First-principles data

EAM (force field) predicts that Pt4CoNi (space group P4/mmm) (1 + 1 superlattice) has a shear modulus (VRH average) of 68.33 GPa, an aggregate Young's modulus Y (VRH) of 187.5 GPa, a polycrystalline Poisson's ratio ν (Hill average) of 0.372, a polycrystalline longitudinal sound velocity of 4.270 km s⁻¹, an aggregate shear-wave velocity VS of 1.928 km s⁻¹ and an elastic-constant Debye temperature TD of 271.7 K.
hybrid DFT (HSE06) predicts that MnAl2O4 spinel (space group Fd-3m) (remark: not the ground state) has a shear modulus (VRH average) of 85.86 GPa, an aggregate Young's modulus Y (VRH) of 225.6 GPa, a C11 of 272.5 GPa, a C44 of 118.7 GPa, a maximum local spin moment of 4.519 Bohr magnetons and an aggregate shear-wave velocity VS of 4.541 km s⁻¹. Experiment gives it a shear modulus of 88.7 GPa (single crystal, Brillouin scattering), a C11 of 271.3 GPa (single crystal, Brillouin scattering), a C44 of 124.9 GPa (single crystal, Brillouin scattering) and an ordered moment of 3.91 μB (cubic, for Mn, 4.2 K).
MACE-MPA-0 (machine-learned potential) predicts that Li2PbSnO4 (space group P-6m2) has a shear modulus (VRH average) of 18.46 GPa, an aggregate Young's modulus Y (VRH) of 51.18 GPa, a C11 of 97.18 GPa, a C12 of 90.74 GPa, a C13 of 30.13 GPa and a C33 of 178.8 GPa.
DFT (r2SCAN) gives LiCd2AlTe4 (space group I-42m) a shear modulus (VRH average) of 14.49 GPa, an aggregate Young's modulus Y (VRH) of 38.20 GPa, a C11 of 47.74 GPa, a C12 of 26.72 GPa and a C13 of 29.87 GPa.
MACE-MPA-0 (machine-learned potential) predicts that TiRh5 (space group Cmmm) has a shear modulus (VRH average) of 122.2 GPa, an aggregate Young's modulus Y (VRH) of 314.9 GPa, a polycrystalline Poisson's ratio ν (Hill average) of 0.288, a polycrystalline longitudinal sound velocity of 6.132 km s⁻¹, an aggregate shear-wave velocity VS of 3.345 km s⁻¹ and an elastic-constant Debye temperature TD of 458.2 K.
DFT (PBEsol) gives BaSr2NiSi2O8 (space group P-3m1) a shear modulus (VRH average) of 62.24 GPa, an aggregate Young's modulus Y (VRH) of 157.9 GPa, a C11 of 190.6 GPa, a C12 of 74.17 GPa, a C13 of 58.51 GPa and a C33 of 266.2 GPa.
PET-OMat-S (machine-learned potential) gives Ca2Co5Ge4 (space group C2/m) a shear modulus (VRH average) of 45.60 GPa, an aggregate Young's modulus Y (VRH) of 116.1 GPa, a largest normal-mode wavenumber at the simulation cell's Brillouin-zone center of 323.9 cm⁻¹, a polycrystalline Poisson's ratio ν (Hill average) of 0.273, a polycrystalline longitudinal sound velocity of 4.895 km s⁻¹ and an aggregate shear-wave velocity VS of 2.734 km s⁻¹.
DFT (PBEsol) predicts that mercury difluoride (HgF2) (space group Pnma) has a shear modulus (VRH average) of 16.89 GPa, an aggregate Young's modulus Y (VRH) of 46.91 GPa, a polycrystalline Poisson's ratio ν (Hill average) of 0.389, a polycrystalline longitudinal sound velocity of 3.027 km s⁻¹, an aggregate shear-wave velocity VS of 1.291 km s⁻¹ and an elastic-constant Debye temperature TD of 184.6 K.
PET-OMat-S (machine-learned potential) predicts that Mn2FeZnC (space group P4/mmm) has a shear modulus (VRH average) of 70.68 GPa, an aggregate Young's modulus Y (VRH) of 183.1 GPa, a C11 of 275.4 GPa, a C12 of 54.28 GPa, a C13 of 90.48 GPa and a C33 of 331.1 GPa.
PBEsol+D3(BJ) gives Ca3BPO3 (space group P63/mmc) a shear modulus (VRH average) of 51.91 GPa, an aggregate Young's modulus Y (VRH) of 127.0 GPa, a C11 of 183.7 GPa, a C12 of 46.71 GPa and a C13 of 33.77 GPa.
DFT (r2SCAN) gives CaMgFe4O6 (space group C2/m) (remark: doubtful: the cell is unstable against strain in DFT) a shear modulus (VRH average) of 73.12 GPa, an aggregate Young's modulus Y (VRH) of 189.6 GPa, a polycrystalline Poisson's ratio ν (Hill average) of 0.297, a polycrystalline longitudinal sound velocity of 7.042 km s⁻¹, an aggregate shear-wave velocity VS of 3.785 km s⁻¹ and an elastic-constant Debye temperature TD of 576.3 K.
DFT (r2SCAN) predicts that In2Se3S2 (space group Cm) has a shear modulus (VRH average) of 17.75 GPa, an aggregate Young's modulus Y (VRH) of 42.56 GPa, a polycrystalline Poisson's ratio ν (Hill average) of 0.199, a polycrystalline longitudinal sound velocity of 3.153 km s⁻¹ and an aggregate shear-wave velocity VS of 1.933 km s⁻¹.